When Mg2HfVN4 (I-4m2, tetragonal) is calculated with DFT-r2SCAN, the volume is 10 Å³/atom.

We ran DFT-r2SCAN on Ti5Ni2Zn4 (Pbam, orthorhombic) and found that its volume is 15 Å³/atom.

When CaPbCdO2I2 (Cm, monoclinic) is calculated with DFT-PBEsol, the volume is 24 Å³/atom.

We ran r2SCAN+D3(BJ) on SnPtS2SeTe (P1, triclinic) and found that its volume is 24 Å³/atom.

When unstrained Mg2V2O7 (P-1) is measured, the volume is 12.13 Å³/atom (diffraction). When triclinic magnesium pyrovanadate (+0.5% axial strain in the [010] direction) is calculated with DFT-PBEsol, the volume is 12 Å³/atom.

When NbRu2Cu (Fm-3m, cubic) is calculated with PET-MAD-S 1.6 (machine-learned potential), the volume is 14 Å³/atom.

When SrPdCuAl5 (P4mm, tetragonal) is calculated with DFT-r2SCAN, the volume is 19 Å³/atom.

We ran PET-OMat-S (machine-learned potential) on LaY4 (I4/m) and found that its volume is 33 Å³/atom.

Experiment gives Ti3Sb (Pm-3n) a volume of 17.76 Å³/atom (diffraction). When Ti3Sb (Pm-3m, cubic) is calculated with DFT-r2SCAN, the volume is 18 Å³/atom.

We ran r2SCAN+U+rVV10 on manganese(IV) fluoride (P42/mnm, tetragonal) and found that its volume is 12 Å³/atom.

When ordered Mg0.4Zn0.6O (I4/mmm, tetragonal) is calculated with DFT-PBEsol, the volume is 10 Å³/atom.

We ran rVV10 on C9H7As3 (P-1, triclinic) (at p = 2 GPa) and found that its volume is 12 Å³/atom.

We ran DFT-r2SCAN on FeIr2Ga3 (P4/mmm, tetragonal) and found that its volume is 13 Å³/atom.

When Eu2FeN3 (P-1, triclinic) is calculated with DFT-r2SCAN, the volume is 14 Å³/atom.

When MnP-type molybdenum monoarsenide is calculated with DFT-r2SCAN, the volume is 16 Å³/atom.

When V3Co20B6 (Fm-3m, cubic) is calculated with DFT-r2SCAN, the volume is 10 Å³/atom.

When Zr2NbC2N (I4/mmm, tetragonal) is calculated with BEEF-vdW, the volume is 12 Å³/atom.

We ran DFT-r2SCAN on Mg2IrCuO6 (R3, rhombohedral) and found that its volume is 10 Å³/atom.

We ran r2SCANh on Y6Bi17CrO36 (P1) and found that its volume is 17 Å³/atom.

We ran DFT-PBEsol on Zr4HfWN6 (C2/m, monoclinic) and found that its volume is 13 Å³/atom.

We ran DFT-PBEsol on CuCoSb2O7 (C2, monoclinic) (at p = 8 GPa) (remark: doubtful) and found that its volume is 11 Å³/atom.

We ran r2SCAN+rVV10 on NH4PH2Se2 (Cmme, orthorhombic) and found that its volume is 14 Å³/atom.

In experiments on Sm4Co3Ga16 (P4/mmm), the volume is 17.81 Å³/atom (293 K, diffraction). When Sm4Co3Ga16 (P4/mmm, tetragonal) is calculated with DFT-r2SCAN, the volume is 18 Å³/atom.

Experiment gives unstrained Co2N (Pnnm) a volume of 9.52 Å³/atom (diffraction). When dicobalt nitride (Pnnm, orthorhombic) (+0.8% (001) biaxial strain) is calculated with PET-OMAD-S (machine-learned potential), the volume is 9 Å³/atom.